LaSeF (P63/mmc)
functional: r²SCAN
static dielectric constant: 19

In2CdTe4 (I4/m)
functional: LDA
remark: without LO-TO splitting
highest zone-center phonon frequency: 192 cm-1
lab value: In2CdTe4 (I-42m): highest zone-centre phonon = 169 cm⁻¹ (infrared reflectivity)

Ga3Zn4AuCa2 (P-4m2)
functional: r²SCAN
field gradient Vzz (Ca): 0.90 ×10²¹ V/m²
field gradient's asymmetry (Ca): 0.48
quadrupole coupling size (Ca): 0.887 MHz
highest NQR line (Ca): 0.186 MHz

Os3RuTi4 (P4/mmm)
functional: Ziman's formula (on r2SCAN's electron-phonon coupling, with PBEsol's spin-orbit correction)
rise of the phonon-limited resistivity with temperature at 300 K in r2SCAN, with any correction for spin-orbit coupling: 0.400 % per K

AuAsO4 (C2/c)
functional: rVV10
remark: doubtful: it relaxed to a cell whose proportions differ from the given one's by over 8%
formation energy: -0.8 eV/atom

TlLi2AsO4 (I-42m)
functional: r²SCAN
remark: without LO-TO splitting
highest zone-center phonon frequency: 783 cm-1

Hf6ZnSb2 (P-62m)
functional: r²SCAN
reflectance (450 nm): 50 %
reflectance (550 nm): 51 %
reflectance (633 nm): 53 %
reflectance (650 nm): 53 %

AlTiRu2 (P4/mmm)
functional: r²SCAN
states at the Fermi level per eV per atom of its element (Ru 4d): 0.63
states at the Fermi level per eV per atom of its element (Ti 3d): 0.55
states at the Fermi level per eV per atom of its element (Al 3p): 0.22